Calculated properties

Crystal, Space group, measured, Theory, Remark, Result
Hf4ZrTiN4, P2/m, -, PBEsol+DMFT, -, electronic specific heat coefficient 7.59 mJ/(mol K²)
SnTe2, #61, -, r²SCAN+rVV10, -, E_hull 91 meV per atom; atomization energy per atom 2.93 eV atom⁻¹; density of states at the Fermi level 0.17 per eV per atom; unenhanced Sommerfeld coefficient γ 1.17 mJ/(mol K²); calculated density 5.78 g/cc; formation enthalpy with spin-orbit coupling -0.099 eV atom⁻¹
Y5Sb3, #193, "formation enthalpy -888.4 kJ/mol (powder, high-temperature direct synthesis calorimetry)", r²SCAN+rVV10, -, E_hull 0.0 meV per atom; atomization energy per atom 4.88 eV atom⁻¹; density of states at the Fermi level 0.61 per eV per atom; unenhanced Sommerfeld coefficient γ 11.44 mJ/(mol K²); calculated density 6.15 g/cc; formation enthalpy with spin-orbit coupling -1.116 eV atom⁻¹
BaSrAg2Sb2, #164, -, r²SCAN, -, entropy (298.15 K) 280.74 J/(mol K)
MoFe3Pt12, #123, -, r²SCAN, -, E_hull 16 meV per atom; atomization energy per atom 5.77 eV atom⁻¹; density of states at the Fermi level 0.67 per eV per atom; unenhanced Sommerfeld coefficient γ 25.1 mJ/(mol K²); calculated density 18.25 g/cc; formation enthalpy with spin-orbit coupling -0.269 eV atom⁻¹
Sr2Pt3AgBi4, #115, -, r²SCAN+rVV10, -, E_hull 52 meV per atom; atomization energy per atom 4.11 eV atom⁻¹; density of states at the Fermi level 0.33 per eV per atom; unenhanced Sommerfeld coefficient γ 7.8 mJ/(mol K²); calculated density 11 g/cc; formation enthalpy with spin-orbit coupling -0.474 eV atom⁻¹
Hf4Mo, C2/m, -, PBEsol+DMFT, -, electronic specific heat coefficient 12.825 mJ/(mol K²)
Sr2Au4InSn3, P-4m2, -, r²SCAN, -, E_hull 0.0 meV per atom; atomization energy per atom 3.55 eV atom⁻¹; density of states at the Fermi level 0.38 per eV per atom; unenhanced Sommerfeld coefficient γ 9.1 mJ/(mol K²); calculated density 9.53 g/cc; formation enthalpy with spin-orbit coupling -0.619 eV atom⁻¹
Nb2CSe2, R-3m, -, PBEsol+DMFT, -, electronic specific heat coefficient 2.845 mJ/(mol K²)
Co3GaAl2, #123, -, r²SCAN, -, C_V at 50 K 13.8 J/(mol K); C_V at 100 K 60.0 J/(mol K); C_V at 200 K 113.4 J/(mol K); C_V at 298 K 131.4 J/(mol K); C_V at 600 K 144.6 J/(mol K); C_V at 1000 K 147.6 J/(mol K)
PtCu4Au4, I4/mmm, -, r²SCAN, -, E_hull 28 meV per atom; atomization energy per atom 3.95 eV atom⁻¹; density of states at the Fermi level 0.24 per eV per atom; unenhanced Sommerfeld coefficient γ 5.13 mJ/(mol K²); calculated density 15.51 g/cc; formation enthalpy with spin-orbit coupling -0.068 eV atom⁻¹
CuSn3O4, #38, -, PBEsol+DMFT, -, electronic specific heat coefficient 3.360 mJ/(mol K²)
LiNbO3-type ZnSnO3, #161, -, "a learned potential, harmonic, on a structure that the potential relaxed and DFT didn't", -, MLIP ratio of the top to the bottom of the first phonon gap (1 if gapless) 1.03; E_ZP (ML potential) 66.9 meV per atom; vibrational entropy at 298 K from a machine-learning potential 95.5 J/(mol K)
Hf3Ge2, #127, -, r²SCAN, -, specific heat capacity at 300 K 0.180 J/(g K); electronic specific heat C_el 2.0 J/(mol K)
La2Pt4Ge3Si, #115, -, r²SCAN, -, E_hull 15 meV per atom; atomization energy per atom 5.76 eV atom⁻¹; density of states at the Fermi level 0.52 per eV per atom; unenhanced Sommerfeld coefficient γ 12.2 mJ/(mol K²); calculated density 11.29 g/cc; formation enthalpy with spin-orbit coupling -1.051 eV atom⁻¹
melt-quenched amorphous In0.91Sn0.09O1.545, -, -, r²SCAN+rVV10, a learned potential made the glass, vibrational entropy (300 K) 2.68 k_B per atom; E_ZPE 60.5 meV per atom